Reported measurements

composition, source, cell volume [Å³]
"YAlCu (P-62m, Z = 3, Single-crystal X-ray diffraction)", experimental, 172
"Se (trigonal (A8), P3121, 3 atoms per cell)", experimental, 82
"Li (bcc, Im-3m, 2 atoms per cell, 298 K, isotope 6Li)", experimental, 43
"Nb2F5 (Im-3m, 42 atoms per cell, diffraction)", experimental, 549
"RhAs3 (Im-3, Z = 8)", experimental, 602
"K2SiF6 (Fm-3m, 36 atoms per cell, diffraction)", experimental, 540
"CaBiCO4F (Pcca, 32 atoms per cell, diffraction)", experimental, 391
"VOCl (orthorhombic Pmmn, paramagnetic, Pmmn, Z = 2, 150 K, neutron powder diffraction)", experimental, 98
"CaHgH16Br4O8 (Cmce, 240 atoms per cell, diffraction)", experimental, 2220
"MgGa2O4 (spinel, Fd-3m, Z = 8)", experimental, 568
"AlH6BrO4 (C2/c, Z = 4, 296 K, diffraction)", experimental, 526
"Sc (P63/mmc, 2 atoms per cell, diffraction)", experimental, 50
"HfP (hexagonal, P63/mmc, Z = 4)", experimental, 143
"K2VPO6 (P21/c, Z = 4, 296 K, diffraction)", experimental, 648
"Sr (β, hcp, P63/mmc, 2 atoms per cell, high-temperature phase)", experimental, 113
"H7C6O3F (P212121, Z = 4, 150 K, diffraction)", experimental, 601